In the gas phase, beryllium has an ionization energy of 9.32 eV as a free atom.

What is the ionization energy of terbium? It is 5.86 eV.

The ionization energy of palladium is 8.34 eV.

The measured ionization energy of calcium is 6.11 eV.

Tables give the ionization energy of cesium as 3.89 eV.

The element Bk has an ionization energy of 6.20 eV.

In the gas phase, rubidium has an ionization energy of 4.18 eV as a free atom.

For niobium, the ionization energy is 6.76 eV.

In the gas phase, selenium has an ionization energy of 9.75 eV as a free atom.

For hydrogen, the ionization energy is 13.60 eV.